DFT results

## Cd2Y (space group Fd-3m)
r²SCAN results
density of states N(E) averaged over approximately EF ± 0.2 eV: 0.845 states/eV per atom
intraband plasma frequency ωp (isotropic average): 4.013 eV
direction-averaged ρλ: 14.40 10⁻¹⁶ Ω m²

## anti-rutile dititanium nitride, ε_biax = +2.4% in the (100) plane
GGA-PBEsol results
density of states N(E) averaged over approximately EF ± 0.2 eV: 0.504 states/eV per atom
strain energy: 15.50 meV/atom
average in-plane stress (tensile positive): 8.549 GPa

## SrNi4Ga2 (space group I4/mcm), (101) slab, slab thickness = 10.5 Å
r²SCAN results
density of states N(E) averaged over approximately EF ± 0.2 eV: 0.722 states/eV per atom

## BaMg2Ge2 (space group I4/mmm), (100) surface, 9.2 Å film
rVV10 results
remark: doubtful
density of states N(E) averaged over approximately EF ± 0.2 eV: 0.326 states/eV per atom

## Ca2PtGaO6 (space group R-3)
LDA results
density of states N(E) averaged over approximately EF ± 0.2 eV: 0.507 states/eV per atom

## L21 ScCo2Sn, ε_biax = -1.5% in the (001) plane
LDA (VWN) results
density of states N(E) averaged over approximately EF ± 0.2 eV: 0.512 states/eV per atom
Fermi velocity averaged over the Fermi surface: 3.340 10⁵ m/s
spin polarization near EF: 45.90 %
max. atomic spin moment ms: 0.587 Bohr magnetons
experimental value: unstrained ScCo2Sn (Fm-3m): ordered moment = 0.55 μB (for Co, magnetization at 5 K)

## Hf6InN (space group R-3), (11-20) surface, 4.2 Å film
GGA-PBEsol results
density of states N(E) averaged over approximately EF ± 0.2 eV: 1.110 states/eV per atom

## TiCoPtGa (space group I-4m2), under 2 GPa pressure
HSE06 results
density of states N(E) averaged over approximately EF ± 0.2 eV: 0.086 states/eV per atom

## D019 MoCo3
TM results
density of states N(E) averaged over approximately EF ± 0.2 eV: 0.728 states/eV per atom
spin polarization near EF: 3.56 %
max. atomic spin moment ms: 0.485 Bohr magnetons

## TaAl2 (space group Cmcm)
LDA (VWN) results
density of states N(E) averaged over approximately EF ± 0.2 eV: 0.342 states/eV per atom

## rock-salt neptunium monophosphide
LDA (VWN) results
remark: doubtful: the average over energy may be far from the value at the Fermi level itself, and can even change the other way
density of states N(E) averaged over approximately EF ± 0.2 eV: 3.506 states/eV per atom

## TaCo2Al5 (space group I4/mmm), under 6 GPa pressure
optB86b-vdW results
density of states N(E) averaged over approximately EF ± 0.2 eV: 0.189 states/eV per atom

## Hf3In2 (space group R-3m), at 2 GPa
LDA results
density of states N(E) averaged over approximately EF ± 0.2 eV: 0.929 states/eV per atom

## CdSn2Se2Te (space group P3m1), ε_biax = -1.5% in the (0001) plane
rev-vdW-DF2 results
density of states N(E) averaged over approximately EF ± 0.2 eV: 0.059 states/eV per atom

## Lu2ZrRh (space group P4/mmm)
HSE06 results
density of states N(E) averaged over approximately EF ± 0.2 eV: 0.853 states/eV per atom
Fermi velocity averaged over the Fermi surface: 3.435 10⁵ m/s

## SrMg2Au2Al2 (space group R-3m)
GGA-PBEsol results
density of states N(E) averaged over approximately EF ± 0.2 eV: 0.531 states/eV per atom